First-principles data

## C₂Mn₂Sr (space group I4/mmm)
r2SCAN + SOC results
magneto-crystalline anisotropy energy density K_MCA: 2.23 MJ/m³
MCA energy: 0.47 meV per magnetic atom

## Al₂Rb₂Sb₃ (space group C2/m)
r2SCAN+rVV10 results
phonon free energy F_ph(50 K): 23 meV atom⁻¹
phonon free energy F_ph(100 K): 15 meV atom⁻¹
phonon free energy F_ph(200 K): -12 meV atom⁻¹
phonon free energy F_ph(298 K): -51 meV atom⁻¹
phonon free energy F_ph(600 K): -214 meV atom⁻¹
phonon free energy F_ph(1000 K): -489 meV atom⁻¹

## Ge₆Hf₂Ti (space group C222)
PBEsol+DMFT results
max. long-lived d moment (PM state): 0.103 Bohr magnetons
instantaneous d-shell moment (maximum over sites): 1.626 Bohr magnetons
mass enhancement m*/m: 1.050

## CaCoF₆Fe (space group P4₂nm)
r2SCAN+U results
local magnetic moment on Co: -2.64 Bohr magnetons
local magnetic moment on Fe: 3.48 Bohr magnetons

## BeCd₂Hg₃Te₆ (space group P3m1)
r2SCAN results
formation energy from the elements: -0.31 eV per atom

## Br₃Cu₂I (space group Pm)
r2SCAN+rVV10 results
magnetic moment per atom: 0.00 μB/atom

## KSnAsS5 (space group Pbam)
r2SCAN+rVV10 results
V_zz(As): -18.5 ×10²¹ V/m²
EFG asymmetry parameter η at the As site: 0.26
modulus of the arsenic nuclear quadrupole coupling e²Qq/h: 139 MHz
highest pure quadrupole resonance frequency of arsenic: 70.4 MHz

## Cl₄I₂Rb₂Tc (space group I4/mmm)
r2SCAN + SOC results
magneto-crystalline anisotropy energy density K_MCA: -1.35 MJ/m³
MCA energy: -2.4 meV per magnetic atom

## NbTa (space group Fd-3m)
r2SCAN results
remark: metallic, and in good metals electrons carry most of the heat
electronic heat conductivity λ_e at 300 K by the Wiedemann–Franz–Lorenz law: 44 W m-1 K-1
K/μ: 3.83
longitudinal speed of sound: 4.50 km s⁻¹
transverse wave speed c_T: 1.98 km s⁻¹
Debye sound velocity v_D: 2.24 km s⁻¹
Debye temp.: 254 K
theoretical minimum κ_L: 0.68 W m-1 K-1
experiment: NbTa (alloy, Im-3m): Debye temperature = 239 K (calorimetric, T³ term of normal-state heat capacity)

## RbCuCl2 (space group C2/m)
r2SCAN results
mass per unit volume: 2.264 g cm⁻³
mean NN distance: 2.392 angstrom
mean interatomic distance between rubidium and its 6 nearest neighbouring atoms: 3.299 angstrom

## Mg₂MoPt₉ (space group P4/mmm)
r2SCAN results
ρλ figure of merit along the worst transport axis: 26.0 ×10⁻¹⁶ Ω m²
transport spin polarization: 6 %

## Co₃Ni₂ (space group R-3m)
r2SCAN results
magnetic moment per atom: 1.39 μB/atom
experiment: Co0.6Ni0.4 (alloy, Fm-3m): saturation moment per atom = 1.33 μB

## As₂BaCr₂ (space group I4/mmm)
r2SCAN results
modulus of the chromium nuclear quadrupole coupling e²Qq/h: 7.15 MHz
highest pure quadrupole resonance frequency of chromium: 3.58 MHz
V_zz(As): 5.69 ×10²¹ V/m²
EFG asymmetry parameter η at the As site: 0.00
modulus of the arsenic nuclear quadrupole coupling e²Qq/h: 42.8 MHz
highest pure quadrupole resonance frequency of arsenic: 21.4 MHz

## MnNa₂S₃ (space group C2/m)
r2SCAN results
convex hull distance ΔE_hull: 12 meV atom⁻¹
E_coh: 3.46 eV per atom
mass per unit volume: 2.90 g cm⁻³

## As₂In₇P₄Sb (space group R3m)
PBEsol results
bulk modulus B_0: 58 GPa

## CuGdOSe (space group P4/nmm)
r2SCAN results
phonon free energy F_ph(50 K): 35 meV atom⁻¹
phonon free energy F_ph(100 K): 31 meV atom⁻¹
phonon free energy F_ph(200 K): 10 meV atom⁻¹
phonon free energy F_ph(298 K): -21 meV atom⁻¹
phonon free energy F_ph(600 K): -157 meV atom⁻¹
phonon free energy F_ph(1000 K): -396 meV atom⁻¹

## monoclinic HfO₂, pair made of a substitutional Nb impurity at the Hf site and N at an interstitial site
r2SCAN results
remark: Nb_Hf–N_i(-2) can rearrange into a lower defect; Nb_Hf–N_i can rearrange into a lower defect
(2-/0) level relative to the valence band maximum: 2.59 eV

## W2GaC (space group R3m)
PBEsol results
θ_D^el: 350.6 K

## C18H20N4O8 (space group P-1)
r2SCAN+rVV10 shifted to the HSE06 gap results
n(589 nm) at 35° from the b axis: 1.52
real part of the refractive index at 589 nm with the electric field 36° off the a axis: 1.89
principal index of refraction at λ = 589 nm with vibration direction 45° from c: 1.97

## CuF₈Sr₂ (space group P-1)
r2SCAN results
d_NN(Cu–F): 1.75 angstrom
distance between nearest fluorine atoms: 1.97 angstrom
d_NN(Sr–F): 2.44 angstrom

## BaGeF₆(10-10)/SrO₂(001) interface
r2SCAN+rVV10 results
W_sep: 0.34 J m⁻²
shortest film–substrate distance: 2.54 angstrom
interface dipole: 0.49 eV

## SSeSi (space group Ima2), P = 6 GPa
HSE06+D3 results
cell parameter a: 5.513 angstrom
b lattice parameter: 8.620 angstrom
unit-cell edge length c: 5.351 angstrom
mass per unit volume: 3.633 g cm⁻³
mean NN distance: 2.156 angstrom
shortest S–neighbor distance in the first coordination shell: 2.114 angstrom
experiment: SSeSi (phase not stated) at ambient pressure: density = 2.67 g/cm³ (orthorhombic, shock-synthesised, X-ray density)

## GeMn₃Ti₂ (space group P6₃/mmc)
r2SCAN results
shear modulus μ: 92.2 GPa
Young's modulus E: 209 GPa
Poisson's ratio: 0.13
mass per unit volume: 6.51 g cm⁻³
incompressibility K: 95.3 GPa
universal anisotropy index (5G_V/G_R + K_V/K_R − 6): 0.05

## Fe₅Ni₂ (space group I4/mmm), double counting: fixed, bands: pbesol, kelvin: 600
PBEsol+DMFT at 600 K with a fixed double counting results
percentage of magnetic-ion-derived states at the poorer edge of the DMFT gap E_g, reported as 0 if E_g is zero or set by a wide band: 0.00 %
mean long-time local moment on iron in dynamical mean-field theory: 1.91 Bohr magnetons

## FeIrNiTa (space group Pmmm)
r2SCAN results
color coordinate L*: 83
CIELAB a* (+ red, − green): -1
color parameter b*: 0.00
C*_ab: 1

## LiNi₂Si (space group Fm-3m)
PET-OMat-S (machine-learned potential) results
V/N: 10.6 Å3/atom

## Mn₂PdPt₃ (space group Pmc2₁)
r2SCAN + SOC results
palladium orbital moment m_orb for S ∥ a: 0.007 Bohr magnetons

## GaSb (space group P4₂/mnm)
r2SCAN + SOC results
energy separation of the spin-split valence bands: 0.00 meV
linear-in-k valence-band spin-splitting parameter: 0.00 eV Å
SOC-induced conduction-band spin splitting: 0.00 meV
conduction-band spin-splitting coefficient α: 0.00 eV Å

## F₂O (space group Aea2)
r2SCAN results
formation energy from the elements: 0.02 eV per atom

## Pd₄PtSn (space group Cmmm), 119Sn Mössbauer spectrum
r2SCAN results
isomer shift (IS) at the Sn site relative to CaSnO₃ or SnO₂: 1.43 mm/s
ΔE_Q(Sn): 0.28 mm/s
V_zz(Sn): -3.36 ×10²¹ V/m²
EFG asymmetry parameter η at the Sn site: 0.18

## KO₄SeTl (space group Cmcm)
r2SCAN shifted to the HSE06 gap results
direct-transition absorption onset at α = 1 × 10⁴ cm⁻¹: 5.20 eV
computed absorption onset relative to the band gap: 0.18 eV
direct-transition absorption onset at α = 10 × 10⁴ cm⁻¹: 5.22 eV
α_dir(589 nm): 0.00 per μm
photovoltaic efficiency limit of a 0.5 μm film from direct optical transitions: 0.0 %

## beta-MoSi2 (space group P6222), -1.2% biaxial strain in the (10-10) plane
PBEsol results
V/N: 13.0 Å3/atom
experiment: unstrained MoSi2 (I4/mmm): volume = 13.42 Å³/atom (diffraction)